Computed values

## ordered K₁.₇₅Li₀.₂₅S in P4̄3m
DFT-LDA results
energy of formation: -1.15 eV per atom

## Pb₂TiO₄ in Imm2
DFT (r2SCAN) results
energy of formation: -2.11 eV per atom

## YCu in Pm3̄m
revPBE results
energy of formation: -0.20 eV per atom
measured: formation enthalpy = -39 kJ/mol, or -0.2 eV/atom

## PbCl₄ in P4₁2₁2
DFT (PBE) results
energy of formation: -0.69 eV per atom

## ZnGaAsTe in Pmn21
r2SCAN+rVV10 results
energy of formation: -0.45 eV per atom

## Pb₂Mg(BO₃)₂ in R3̄m
r2SCAN+rVV10 results
energy of formation: -2.26 eV per atom

## Zn₂Mo₃O₈ in P2₁3
DFT (r2SCAN) results
energy of formation: -1.91 eV per atom

## PrRh₂IrB₂ in Cmmm
r2SCAN+rVV10 results
energy of formation: -0.70 eV per atom